First-principles data

Within GGA-PBEsol, orthorhombic GaInN₂ (space group No. 31) is found to have a calculated minimum vertical band gap of 0.418 eV. Measurements on In0.5Ga0.5N (alloy, wurtzite, P63mc) find a band gap of 1.75 eV (film, 295 K, optical absorption).
Within GGA-PBEsol, cubic K₂S (space group No. 225) is found to have a lowest zone-center optical phonon frequency (negative if imaginary) of 128.5 cm-1, a direction-averaged lattice contribution to the thermal conductivity at room temperature of 3.867 W/m-K and a mean κ_lat of the monoisotopic crystal at room temperature of 3.894 W/m-K.
trigonal AcCu₂Sb₂Sr (space group No. 164) was studied in r²SCAN, where its density equals 7.15 g/cm³, its E_hull (compound itself excluded from the hull) equals 69 meV atom⁻¹, its cohesive energy (E_coh) equals 3.89 eV per atom and its total DOS at the Fermi energy equals 0.36 per eV per atom.
orthorhombic Li₂MnOS (space group No. 74) was studied in r²SCAN, where its E_f equals -1.65 eV per atom.